## RbTb(SeO4)2 [P-3]
r2SCAN results
remark: 4f levels left out
energy above hull: 0.0 meV/atom
density: 4.09 g/cm³

## B2PAs [P-4m2], pressure: 12 GPa
HSE06 results
computed smallest direct gap: 1.945 eV

## CaF2(111) (Fm-3m) grown on ZnSe(111)A (F-43m), coincidence cell 2
r²SCAN+rVV10 with HSE06 band edges results
valence offset (film less substrate): -4.77 eV
conduction offset (film less substrate): 2.38 eV

## ordered Cd0.5Zn0.5Se0.25Te0.75 [P-4m2]
PBEsol results
extinction coefficient at 193 nm: 2.348

## CeCuSi [P63/mmc]
AM05+SOC results
density of states within about 0.4 eV of the Fermi level: 2.763 states/eV per atom
largest spin moment on one atom: 0.552 μB
largest orbital moment on one atom, in size: 0.335 μB
measured: ordered moment = 1.25 μB (polycrystal, for Ce, 2.5 K, neutron powder diffraction)

## Ag32Sn7TcSe32 [Cm]
r²SCAN+rVV10 results
volume: 24 Å³/atom

## ZnGeO3 [C2/m], lattice parameters set to ZnSnO3 values
mBEEF results
computed band gap: 1.3 eV

## Ba2InSbP [P21/m]
r²SCAN+rVV10 results
states at Fermi level with spin-orbit coupling: 0.52 per eV per atom

## BaSnO3 [Pnma]
r²SCAN shifted to the HSE06 gap results
refractive index at 589 nm (along a): 1.85
refractive index at 589 nm (along b): 1.84
refractive index at 589 nm (along c): 1.89
measured: BaSnO3 (Pm-3m): refractive index = 2.35 (single crystal, at 355 nm, melt-grown, ellipsometry); BaSnO3 (cubic perovskite, Pm-3m): refractive index = 2.2 (single crystal, at 400 nm)

## Cu(001) on TeO2(100) (paratellurite structure)
r²SCAN+rVV10 with HSE06 band edges results
electron barrier: 1.75 eV

## SrO(100) (Fm-3m) grown on HfO2(101) (P42/nmc), coincidence cell 4
r²SCAN+rVV10 with HSE06 band edges results
valence offset (film less substrate): 2.01 eV
conduction offset (film less substrate): 0.475 eV

## CaI2 [P-3m1], at 300 K
r²SCAN+rVV10 results
lattice thermal conductivity (a): 3.0 W/(m K)
lattice thermal conductivity (b): 3.0 W/(m K)
lattice thermal conductivity (c): 0.71 W/(m K)

## GdCo2Si2 [I4/mmm], point defect N_{i}^{0}, relative to the pure elements, supercell of 40 atoms
PBEsol results
defect formation energy: -0.4 eV

## Tm2V2O7 [Fd-3m]
r²SCAN+U results
bulk modulus: 220 GPa

## ZnSbO2Cl [P21/m]
r²SCAN+rVV10 results
computed layer band gap: 3.94 eV
computed layer band gap with spin-orbit coupling: 3.88 eV

## Fe3Co3Ni2 [Immm]
r2SCAN results
site moments (Ni): 0.76 μB

## Ba4CaZn [P4/mmm]
r2SCAN results
lattice constant a: 4.198 Å
lattice constant c: 17.30 Å
density: 3.566 g/cm³
mean distance to the nearest neighbour: 3.859 Å
mean distance from Ba to its 5 nearest neighbours: 3.894 Å

## KCo5S8 [C2/m]
r2SCAN results
energy above hull: 13 meV/atom
cohesive energy: 4.04 eV/atom
density: 4.34 g/cm³

## Nb3Sb on Si(111)
r²SCAN with HSE06 band edges results
remark: this method failed its lab check
electron barrier: 0.33 eV
hole barrier: 0.79 eV

## LaBiAl2O6 [Imm2]
r2SCAN results
volume: 11 Å³/atom

## HfTiSe2Te2 [P3m1]
PBEsol+DMFT results
largest lasting moment of a d shell in the paramagnet: 0.102 μB
largest instantaneous moment of a d shell: 1.500 μB
mass enhancement of the quasiparticles: 1.104

## FrCrBr3 [C2/m]
r²SCAN + spin-orbit coupling results
magnetic anisotropy constant: 0.17 MJ/m³
magnetic anisotropy energy: 0.17 meV per magnetic atom

## γ-In2Se3
r²SCAN+rVV10 results
electron density of states mass: 0.15 m_e
effective density of conduction states at 300 K: 1.5e+18 per cm³
distance to the next conduction band: 0.51 eV
hole mass: 2.1 m_e
hole density of states mass: 2.1 m_e
effective density of valence states at 300 K: 7.7e+19 per cm³

## BaPtCuZn [R3m]
r2SCAN results
density of states within about 0.2 eV of the Fermi level: 0.405 states/eV per atom
Drude plasma energy (mean over directions): 4.104 eV
Drude plasma energy (in the basal plane): 4.756 eV
Drude plasma energy (along c): 2.300 eV
resistivity times mean free path, ρλ (mean over directions): 20.24 10⁻¹⁶ Ω m²
resistivity times mean free path, ρλ (in the basal plane): 16.25 10⁻¹⁶ Ω m²